| Compound | Space group | Case | measured | Functional | Remark | Result |
|---|---|---|---|---|---|---|
| Na4SnO3 | Cc | - | - | HSE06 hybrid DFT | - | optical permittivity ε_opt 3.34; index of refraction (n) 1.83; birefringence magnitude 0.048; R (below Eg) 0.085; electronic dipole polarizability 13.8 Å³ per formula unit |
| trigonal Al1 La1 O8 P2 | P-3 | - | - | r2SCAN meta-GGA | - | optical permittivity ε_opt 3.07; ionic dielectric constant 13.1; index of refraction (n) 1.75; birefringence magnitude 0.029; R (below Eg) 0.074; electronic dipole polarizability 13.5 Å³ per formula unit |
| orthorhombic neodymium cuprate | Cmce | - | - | HSE06 hybrid DFT | - | optical permittivity ε_opt 4.70; index of refraction (n) 2.17; birefringence magnitude 0.055; R (below Eg) 0.136; electronic dipole polarizability 12.1 Å³ per formula unit |
| monoclinic Au1 La3 O6 | P2/m | - | - | HSE06 hybrid DFT | - | optical permittivity ε_opt 4.46; index of refraction (n) 2.11; birefringence magnitude 0.246; R (below Eg) 0.128; electronic dipole polarizability 19.9 Å³ per formula unit |
| monoclinic Ba1 Co1 Cu1 F6 | C2 | - | - | HSE06 hybrid DFT | - | optical permittivity ε_opt 2.20; index of refraction (n) 1.48; birefringence magnitude 0.034; R (below Eg) 0.038; electronic dipole polarizability 9.57 Å³ per formula unit |
| LiCa4B3N6 | Im-3m | - | - | HSE06 hybrid DFT | - | optical permittivity ε_opt 3.92; index of refraction (n) 1.98; birefringence magnitude 0.000; R (below Eg) 0.108; electronic dipole polarizability 20.9 Å³ per formula unit |
| orthorhombic As3 Ba3 Nb1 O1 | Pnma | - | - | HSE06 hybrid DFT | - | optical permittivity ε_opt 6.77; index of refraction (n) 2.60; birefringence magnitude 0.358; R (below Eg) 0.198; electronic dipole polarizability 39.8 Å³ per formula unit |
| cubic zinc selenide | - | geometry: r2SCAN | electronic permittivity = 5.9 | r2SCAN with independent particles and G0W0's gap | - | optical permittivity ε_opt 5.80 |
| monoclinic Ag2 Bi1 La1 S4 | P2/m | - | - | r2SCAN meta-GGA | has imaginary modes | optical permittivity ε_opt 10.4; index of refraction (n) 3.22; birefringence magnitude 0.368; R (below Eg) 0.277; electronic dipole polarizability 33.1 Å³ per formula unit; maximum polar LO phonon wavenumber 260 cm^-1 |
| orthorhombic vanadium dioxide | Pnma | - | VO2 (P21/c): electronic permittivity = 12 (295 K, infrared micro-transmission), refractive index = 2.51 (at 630 nm) | HSE06 hybrid DFT | - | optical permittivity ε_opt 4.11; index of refraction (n) 2.03; birefringence magnitude 0.145; R (below Eg) 0.115; electronic dipole polarizability 5.54 Å³ per formula unit |
| beta-SrCN2 | R-3m | - | - | r2SCAN meta-GGA | - | optical permittivity ε_opt 3.02; ionic dielectric constant 4.28; index of refraction (n) 1.74; birefringence magnitude 0.409; R (below Eg) 0.072; electronic dipole polarizability 6.60 Å³ per formula unit |
| tetragonal Cd4 F6 O1 | P4₂/nmc | - | - | r2SCAN meta-GGA | - | optical permittivity ε_opt 2.91; ionic dielectric constant 5.54; index of refraction (n) 1.70; birefringence magnitude 0.018; R (below Eg) 0.068; electronic dipole polarizability 14.1 Å³ per formula unit |
| rhombohedral Fe1 Ni1 O3 | R3 | - | - | r2SCAN+U and HSE06 | - | optical permittivity ε_opt 9.72; ionic dielectric constant 6.75; index of refraction (n) 3.12; birefringence magnitude 0.146; R (below Eg) 0.264; electronic dipole polarizability 8.60 Å³ per formula unit |
| NZP-type SrTi₄(PO₄)₆ | - | - | - | HSE06 hybrid DFT | - | optical permittivity ε_opt 3.27; index of refraction (n) 1.81; birefringence magnitude 0.013; R (below Eg) 0.083; electronic dipole polarizability 46.6 Å³ per formula unit |
| orthorhombic Mg1 O4 Zn3 | Pmn2₁ | - | - | r2SCAN meta-GGA | - | optical permittivity ε_opt 3.78; ionic dielectric constant 4.14; index of refraction (n) 1.94; birefringence magnitude 0.019; R (below Eg) 0.103; electronic dipole polarizability 10.8 Å³ per formula unit |
| triclinic yttrium zirconate | P-1 | - | - | r2SCAN meta-GGA | - | optical permittivity ε_opt 4.27; lowest zone-centre optical mode frequency 101 cm^-1; highest phonon frequency at Γ with the non-analytical term correction 733 cm^-1; mean infrared-active phonon frequency 242 cm^-1; smallest principal static dielectric constant 16.6 |
| monoclinic Cs1 O5 Se1 V1 | P2₁ | - | - | r2SCAN meta-GGA | - | optical permittivity ε_opt 3.11; ionic dielectric constant 4.79; index of refraction (n) 1.76; birefringence magnitude 0.061; R (below Eg) 0.076; electronic dipole polarizability 14.6 Å³ per formula unit |
| rhombohedral F6 Rh1 Y1 | R-3 | - | - | r2SCAN meta-GGA | - | optical permittivity ε_opt 2.56; ionic dielectric constant 3.16; index of refraction (n) 1.60; birefringence magnitude 0.040; R (below Eg) 0.053; electronic dipole polarizability 9.59 Å³ per formula unit |
| tetragonal O5 S2 Tb2 Ti2 | I4/mmm | - | - | HSE06 hybrid DFT | - | optical permittivity ε_opt 5.62; index of refraction (n) 2.37; birefringence magnitude 0.025; R (below Eg) 0.165; electronic dipole polarizability 23.7 Å³ per formula unit |
| rhombohedral As4 Ga4 Hg1 Se1 | R3m | - | - | r2SCAN and r2SCAN+rVV10 | - | optical permittivity ε_opt 11.8; ionic dielectric constant 3.71; index of refraction (n) 3.43; birefringence magnitude 0.062; R (below Eg) 0.301; electronic dipole polarizability 44.0 Å³ per formula unit |
| monoclinic Ag1 O8 P2 Ta1 | C2/m | - | - | r2SCAN meta-GGA | - | optical permittivity ε_opt 3.04; ionic dielectric constant 5.58; index of refraction (n) 1.74; birefringence magnitude 0.087; R (below Eg) 0.073; electronic dipole polarizability 17.6 Å³ per formula unit |
| Sr2ZrF8 | I-42m | - | - | HSE06 hybrid DFT | - | optical permittivity ε_opt 2.15; index of refraction (n) 1.47; birefringence magnitude 0.014; R (below Eg) 0.036; electronic dipole polarizability 11.4 Å³ per formula unit |
| In2VTe4 | P-3m1 | - | - | r2SCAN+rVV10 and PBEsol+U | - | optical permittivity ε_opt 9.91; ionic dielectric constant 2.18; index of refraction (n) 3.15; birefringence magnitude 0.079; R (below Eg) 0.268; electronic dipole polarizability 41.2 Å³ per formula unit |
| hexagonal magnesium sulfide | P6₃mc | - | MgS (Fm-3m): refractive index = 2.271 (at 589 nm, 298 K); MgS (rock salt, Fm-3m): electronic permittivity = 5.1 | HSE06 hybrid DFT | - | optical permittivity ε_opt 3.75; index of refraction (n) 1.94; birefringence magnitude 0.007; R (below Eg) 0.102; electronic dipole polarizability 5.18 Å³ per formula unit |
| NaMgAs | P4/nmm | - | - | HSE06 hybrid DFT | - | optical permittivity ε_opt 6.82; index of refraction (n) 2.61; birefringence magnitude 0.266; R (below Eg) 0.199; electronic dipole polarizability 10.8 Å³ per formula unit |
| YSiS3 | P21/c | - | - | r2SCAN meta-GGA | - | optical permittivity ε_opt 6.25; ionic dielectric constant 9.34; index of refraction (n) 2.50; birefringence magnitude 0.032; R (below Eg) 0.184; electronic dipole polarizability 16.2 Å³ per formula unit |
| orthorhombic Ba1 S5 Sr4 | Immm | - | - | r2SCAN and r2SCAN+rVV10 | - | optical permittivity ε_opt 4.33; ionic dielectric constant 6.64; index of refraction (n) 2.08; birefringence magnitude 0.002; R (below Eg) 0.123; electronic dipole polarizability 35.6 Å³ per formula unit |
| orthorhombic Cu1 S3 Tl1 Zr1 | Cmcm | - | - | r2SCAN meta-GGA | - | optical permittivity ε_opt 9.35; ionic dielectric constant 32.5; index of refraction (n) 3.06; birefringence magnitude 0.468; R (below Eg) 0.257; electronic dipole polarizability 22.9 Å³ per formula unit |
| tetragonal La2 Mo2 O7 | I4₁/a | - | - | r2SCAN+U and HSE06 | - | optical permittivity ε_opt 6.08; ionic dielectric constant 18.3; index of refraction (n) 2.47; birefringence magnitude 0.016; R (below Eg) 0.179; electronic dipole polarizability 22.5 Å³ per formula unit |
| monoclinic Ca4 Nb2 O9 | P2₁/c | - | - | r2SCAN meta-GGA | - | optical permittivity ε_opt 4.22; ionic dielectric constant 31.6; index of refraction (n) 2.05; birefringence magnitude 0.054; R (below Eg) 0.119; electronic dipole polarizability 23.7 Å³ per formula unit |
| FeGaIrO6 | P-31c | - | - | HSE06 hybrid DFT | - | optical permittivity ε_opt 9.72; index of refraction (n) 3.12; birefringence magnitude 0.094; R (below Eg) 0.265; electronic dipole polarizability 16.6 Å³ per formula unit |
| Ba2In2O5 | P4/mmm | - | - | r2SCAN meta-GGA | - | optical permittivity ε_opt 4.52; ionic dielectric constant 28.3; index of refraction (n) 2.13; birefringence magnitude 0.138; R (below Eg) 0.130; electronic dipole polarizability 19.1 Å³ per formula unit |